compound; symmetry; case; functional; theoretical VBM–CBM gap [eV]; observed
VPtGa; Cmcm; -; hybrid DFT (HSE06); 0.00; -
VWRhPd; Pmmm; -; hybrid DFT (HSE06); 0.00; -
SrB6; Pm-3m; -; HSE06+D3; 0.35; band gap 1.15 eV (cubic hexaboride, single crystal, ARPES)
orthorhombic CaTiO3; Pnma; -; hybrid DFT (HSE06); 3.92; band gap 3.49 eV (perovskite, commercial sample)
IBr3; P-1; 1 GPa; DD-RSH-CAM; 2.41; -
Hf2CrSi2; C2/m; non-spin-polarized; DFT (r2SCAN); 0.00; -
LuPdSn2; P4/nmm; -; LDA (VWN); 0.00; -
ZrFeRhIn; F-43m; -; hybrid DFT (HSE06); 0.00; -
HgGaAlSiAs4; P-421m; -; hybrid DFT (HSE06); 1.36; -
ScFeC2; P4/nmm; (100) surface, 5.0 Å thick film; r2SCAN+rVV10; 0.00; -
HfPt2S3Se3; Cm; freestanding sheet, 3-layer; HSE03; 0.81; -
Ba3InP3; Pnma; -; hybrid DFT (HSE06); 1.23; -
LiAlSn2O6; R3; -; hybrid DFT (HSE06); 4.26; -
Ca3MgPd4; P4/mmm; -; DFT (r2SCAN); 0.00; -
La2GaTe; P4/mmm; -; DFT (LDA); 0.00; -
AmI2; P21/c; -; HISS; 2.69; -
La2SeSF2; P21/m; (2,2) superlattice; hybrid DFT (HSE06); 2.10; -
ZnIn4P4S; R3m; -; hybrid DFT (HSE06); 1.38; -
wurtzite SiC; -; -; hybrid DFT (HSE06); 3.17; band gap 3.3 eV (2H)
Ag2HfTeO6; R3; -; hybrid DFT (HSE06); 2.49; -
KGdPdO3; C2/m; -; hybrid DFT (HSE06); 2.48; -
Ti6FeTe2; P-62m; -; DFT (r2SCAN); 0.00; -
Ca2AuSi2; C2/m; -; DFT (r2SCAN); 0.00; -
Na2LiTlP2O7; C2221; -; hybrid DFT (HSE06); 5.34; -